First-principles data

Compound	Symmetry	Case	Functional	Remark	Result	measured
AcRh3Sn2	P6/mmm	-	DFT (r2SCAN)	-	imaginary part of the dielectric constant due to interband transitions at 0.5 eV 56; imaginary part of the dielectric constant due to interband transitions at 0.75 eV 35; imaginary part of the dielectric constant due to interband transitions at 1 eV 28; imaginary part of the dielectric constant due to interband transitions at 1.25 eV 21; imaginary part of the dielectric constant due to interband transitions at 1.5 eV 20; imaginary part of the dielectric constant due to interband transitions at 2 eV 17	-
Nb5GaSn2	C2/c	(100) facet, 10.6 Å film	hybrid DFT (HSE06)	-	WF 4.28 eV	-
Hg4TeS3	Pmn21	-	r²SCAN+rVV10	-	density of states at the Fermi energy including spin-orbit interaction 0.001 per eV per atom	-
IGZO (InGaZnO4)	P2/m	Li_Zn-Li_Zn complex, an ordered alloy	DFT (r2SCAN)	-	charge-state transition level (-1/-2) referenced to the VBM 0.37 eV	-
ZrSiSb2	Pm	-	DFT (r2SCAN)	-	Re ε_r at 633 nm wavelength 12; imaginary relative permittivity (2nk) at 633 nm 29	-
Ag2MgO2	I-42d	-	DFT (r2SCAN)	-	magnetization M 0.00 μ_B/atom	-
Sc2Ni	P-62m	-	DFT (r2SCAN)	-	calculated band gap 0.00 eV	Sc2Ni (fcc, Fd-3m): band gap 0 eV (a metal, no gap)
ScCo4P2	P42/mnm	-	DFT (r2SCAN)	-	hyperbolic window width 0.00 eV; absorptive part ε_2 of the interband dielectric function averaged from 800 to 2500 nm 43	-
SnZrSi2O7	C2	-	HSE06+BSE	-	refractive index n at 589 nm with electron-hole interaction 2.175	-
V2FeNi	P4/mmm	-	DFT (r2SCAN)	-	electric field gradient V_zz at V -0.53 ×10²¹ V/m²; asymmetry parameter of the electric field gradient at V 0.57; V quadrupolar coupling magnitude 0.672 MHz; maximum vanadium nuclear quadrupole resonance (NQR) frequency 0.139 MHz; electric field gradient V_zz at Fe -0.89 ×10²¹ V/m²; asymmetry parameter of the electric field gradient at Fe 0.00	-
Sc3Co2Al9	Immm	-	DFT (r2SCAN)	-	magnetization M 0.00 μ_B/atom	-
C5H5NO3S	P21/c	at 4 GPa	rVV10	-	V/N 8.5 Å³/atom	C5H5NO3S (P21/c) at ambient pressure: volume 10.26 Å³/atom (298 K, diffraction)
HfZrRhZn	P4mm	-	DFT (r2SCAN)	-	wavelength of the reflectance dip 390 nm; reflectance at the dip minimum 39 %	-
RhPt12Cu3	P4/mmm	-	DFT (r2SCAN)	-	magnetization 0.12 T; spin polarization at E_F -12 %	-
BaAu2Zn2	P4/nmm	-	DFT (r2SCAN)	-	electric field gradient V_zz at Ba -1.89 ×10²¹ V/m²; asymmetry parameter of the electric field gradient at Ba 0.00; Ba quadrupolar coupling magnitude 10.8 MHz; maximum barium nuclear quadrupole resonance (NQR) frequency 5.38 MHz	-
Rh4Si3As	Cmc21	-	DFT (r2SCAN)	-	V/N 14.2 Å³/atom	-
CsCl-type ScCo	-	(110) facet, 6.5 Å film	PBEsol+SOC	doubtful	magnetization M 0.03 μ_B/atom	-
cubic HfO2(110) with a cubic GaSb(110) overlayer, lattice match 2	-	-	r²SCAN+rVV10 with HSE06 band edges	-	ΔE_v (GaSb relative to HfO2) 3.33 eV; ΔE_c (GaSb relative to HfO2) -1.49 eV	-
Mo6Fe11C5	C2/m	-	DFT (r2SCAN)	-	logarithmic volume derivative of the magnetic moment 1.03; incompressibility K 211 GPa	-
LuSeH	P-6m2	-	MACE-MPA-0+D3(BJ) (machine-learned potential)	-	formation energy -1.55 eV/atom	-
InSiP3	Pnma	n-type conduction	r²SCAN + SOC	The undoped crystal's own electrons and holes change the coefficient by 10 μV/K or more up to 10¹⁸ per cm³ at 300 K, up to 10¹⁹ at 600 K and up to 10²⁰ at 900 K, and the second set's often at heavier doping and lower temperature too. Those values hang on the gap, and on giving electrons and holes the same relaxation time. r2SCAN usually makes a gap too narrow. HSE06 gives these bands a gap of 0.50 eV	peak relaxation-time-normalized power factor at room temperature with S at least 100 μV K⁻¹ in absolute value 8.5 ×10¹⁰ W/(m K² s)	-
Mg2SiO4	P-3m1	Na substituting for Mg (site 1 of 2), 1 in 12	vdW-DF-cx	doubtful: it includes the strain energy of another functional's geometry	substitution energy E_sub 4.29 eV	-
ordered Hf0.5Zr0.5O2	Pc	La_Hf-Al_Zr complex, an ordered alloy	PBE0	the host may rearrange around Al_Zr–La_Hf(0)	E_bind (isolated defects minus complex) for Al_Zr⁰ + La_Hf⁰ ⇌ (Al_Zr-La_Hf)⁰ 1.44 eV	-
Ni7SnAs2	I4/mmm	-	DFT (r2SCAN)	-	ρ 8.71 g cm⁻³	-
LiLuIn2F6	Fm-3m	-	DFT (r2SCAN)	-	distance to the convex hull 144 meV/atom; atomisation energy per atom 4.61 eV/atom; ρ 5.78 g cm⁻³	-
BaGeO3	C2/c	-	DFT (r2SCAN)	-	V/N 16.5 Å³/atom	-
V-phase Ti4Ni4Si7	-	-	DFT (r2SCAN)	-	ρ 5.39 g cm⁻³; energy relative to the most stable decomposition products -12 meV/atom; atomisation energy per atom 5.39 eV/atom; electronic DOS g(E_F) 0.51 per eV per atom	-
beta-Ga2O3	C2/m	S on O's site next to a vacancy of Ga	hybrid DFT (HSE06)	S_O–v_Ga(+5) may not be converged; S_O–v_Ga can rearrange into a lower defect; S_O(+4) may not be converged; the host may rearrange around S_O(+4); v_Ga(+1) can rearrange into a lower defect; the host may rearrange around v_Ga(+1); v_Ga can rearrange into a lower defect	E_bind (isolated defects minus complex) for S_O⁺⁴ + V_Ga⁺¹ ⇌ (S_O-V_Ga)⁺⁵ 7.35 eV	-
Lu(CH3ON)2(HCO2)3	C2	-	DFT (r2SCAN)	without LO-TO splitting	highest Γ-point phonon frequency 3543 cm⁻¹	-
Li2ScNpS4	P2/m	-	DFT (r2SCAN)	-	N(E_F) 0.026 per eV per atom	-
Hf3RuCd2	P4/mmm	-	DFT (r2SCAN)	-	calculated band gap 0.00 eV	-
rubidium metaarsenite (RbAsO2)	Pbcm	hole-type charge carriers	HSE06 + SOC	-	300 K Seebeck coefficient when doped to 1e+18 carriers per cubic centimeter 733 μV/K; 300 K Seebeck coefficient when doped to 1e+19 carriers per cubic centimeter 535 μV/K; 300 K Seebeck coefficient when doped to 1e+20 carriers per cubic centimeter 338 μV/K; 300 K Seebeck coefficient when doped to 1e+21 carriers per cubic centimeter 153 μV/K	-